Simulation summary

When Mn4MoNb5 in P4/mmm is calculated with r²SCAN, the Nb 4d contribution to N(E_F) in states per eV per Nb atom is 0.23, the Mo 4d contribution to N(E_F) in states per eV per Mo atom is 0.84 and the Mn 3d contribution to N(E_F) in states per eV per Mn atom is 0.44.
When interstitial Zr in HfZrO4 in P-1 is calculated with r2SCAN with HSE06 band edges (remark: further charges may be stable), the zero-phonon transition energy for hole capture by the q = +3 defect is 2.79 eV, the Franck–Condon relaxation energy on hole trapping by the +3 charge state is 0.90 eV, the emission peak energy for radiative hole capture in charge state +3 is 1.89 eV and the 300 K emission peak width (FWHM) for capture of a VBM hole by the +3 charge state is 0.62 eV.
We ran r2SCAN+U+rVV10 on cuprous oxide in Pbcm and found that its V/N is 12.6 Å3/atom. In experiments on Cu2O (Pn-3m), the volume is 12.96 Å³/atom (diffraction).
When CsNaWS4 in P21/m is calculated with r2SCAN+rVV10, the magnitude of C_Q(Na) is 1.29 MHz, the highest zero-field quadrupole resonance frequency of the Na nuclei is 0.701 MHz, the W-site V_zz is 3.67 ×10²¹ V/m² and the η_Q(W) is 0.96.
We ran r2SCAN+rVV10 on CsRb2HfBr8 in P2/m and found that its band center ε_4p − E_F of occupied Br states is -2.53 eV.
We ran PBEsol on a (110)-oriented ordered Sn0.25Ge0.75 surface in I-42d (10.4 Å thick hydrogen-passivated film) and found that its E_vac − E_CBM is 3.82 eV.
When VMn2Se6 in C2/m is calculated with r2SCAN+rVV10, the DOS(E_F) is 0.34 per eV per atom.
We ran r²SCAN on Pu2N2Te in I4/mmm and found that its DOS(E_F) is 0.36 per eV per atom.
We ran r2SCAN+rVV10 on NTe2O7 in Pnma and found that its electron occupation of the 2p subshell per oxygen atom is 4.7 and its band center ε_2p − E_F of occupied O states is -3.08 eV.
We ran r²SCAN on Ga2Cu3Dy in P6/mmm and found that its Cu-site V_zz is 1.40 ×10²¹ V/m², its η_Q(Cu) is 0.70, its magnitude of C_Q(Cu) is 7.44 MHz, its highest zero-field quadrupole resonance frequency of the Cu nuclei is 4.01 MHz, its Ga-site V_zz is -6.92 ×10²¹ V/m² and its η_Q(Ga) is 0.00.
When the (110) surface of Cu2CdSiTeSe3 in Cm (ending in half a plane of Te over Cd, from the bulk band edges) is calculated with HSE06, the E_vac − E_CBM is 3.65 eV.
When ZnCrB2O6 in R-3 is calculated with r2SCAN + spin-orbit coupling, the orbital moment μ_L of Cr for spins parallel to the c axis is -0.022 μ_B and the m_L(Cr) with spins along the a direction is -0.039 μ_B.
We ran PBEsol on a (22-43)-oriented C40 niobium disilicide surface and found that its work function is 4.44 eV. Measurements on NbSi2 (P6222) find a work function of 4.2 eV.
We ran r2SCAN+rVV10 on CrFeMnLaN4 in Pmm2 and found that its magnetic moment is 0.00 μ_B/atom.
When PuAcLa2O8 in P2/m is calculated with r²SCAN, the magnetisation μ_0M is 0.064 T.
We ran r2SCAN+D3(BJ)-ATM on cesium hexafluorohafnate in P-3m1 and found that its frequency of the lowest Γ-point optical mode (negative values denote imaginary frequencies) is 59.52 cm⁻¹, its ⟨ε_∞⟩ is 2.254, its directionally averaged long-wavelength refractive index is 1.501 and its birefringence (n_e − n_o) is -0.024.